Laboratory data

When Ca4Al2O6Fe2As2 (42622 type, P4/nmm, 16 atoms per cell) is measured, the volume of the unit cell is 212 Å³. Researchers measured C6H10ONCl (C2/c, 152 atoms per cell, 293 K, diffraction) and found that its volume of the unit cell is 1490 Å³. When RbNiCl3 (P63/mmc, Z = 2, diffraction) is measured, the volume of the unit cell is 247 Å³. When NaIO4 (scheelite, I41/a, Z = 4, 303 K, X-ray powder diffraction) is measured, the volume of the unit cell is 341 Å³. When LiTlO2 (β, tetragonal α-LiFeO2 type, I41/amd, Z = 4, X-ray diffraction) is measured, the volume of the unit cell is 191 Å³. When MgTi2O4 (cubic spinel, Fd-3m, Z = 8, 275 K, neutron powder diffraction) is measured, the volume of the unit cell is 613 Å³. When PNb9O25 (I-4, 70 atoms per cell) is measured, the volume of the unit cell is 932 Å³. Researchers measured Mn3Ni20P6 (Fm-3m, 116 atoms per cell, 295 K, Guinier-Hägg powder XRD) and found that its volume of the unit cell is 1360 Å³. When C11H8 (P-1, Z = 4, 173 K, diffraction) is measured, the volume of the unit cell is 746 Å³. When H13C6S2N3O9 (P-1, 66 atoms per cell, 293 K, diffraction) is measured, the volume of the unit cell is 655 Å³. When TiC (Fm-3m, Z = 4, recommended value from several X-ray determinations) is measured, the volume of the unit cell is 80 Å³. When FeS2 (Pa-3, 12 atoms per cell, X-ray diffraction) is measured, the volume of the unit cell is 159 Å³. Researchers measured GdCd2 (P6/mmm, 3 atoms per cell, powder X-ray diffraction) and found that its volume of the unit cell is 73 Å³. When CoRh2S4 (spinel, Fd-3m, 56 atoms per cell) is measured, the volume of the unit cell is 916 Å³. When C7H7NO6Sr (P-1, Z = 2, 293 K, diffraction) is measured, the volume of the unit cell is 460 Å³. Researchers measured BaCoF4 (Cmc21, 24 atoms per cell, diffraction) and found that its volume of the unit cell is 360 Å³. When CuSe2 (Pnnm, Z = 2) is measured, the volume of the unit cell is 117 Å³. When ZnCr2S4 (spinel, Fd-3m, 56 atoms per cell) is measured, the volume of the unit cell is 994 Å³. Researchers measured Tc (P63/mmc, 2 atoms per cell) and found that its volume of the unit cell is 29 Å³. Researchers measured YAgSb2 (P4/nmm, 8 atoms per cell, polycrystal, quoted from Sologub et al.) and found that its volume of the unit cell is 192 Å³. Researchers measured Na2Ta4O11 (natrotantite, R-3c, hexagonal axes, 102 atoms per cell) and found that its volume of the unit cell is 1220 Å³. When CeInPd2 (P63/mmc, 8 atoms per cell, powder X-ray diffraction) is measured, the volume of the unit cell is 171 Å³. Researchers measured H8C6NClO (P21/c, 68 atoms per cell, 173 K, diffraction) and found that its volume of the unit cell is 678 Å³. Researchers measured Cu3PSe4 (Pmn21, Z = 2, diffraction) and found that its volume of the unit cell is 327 Å³.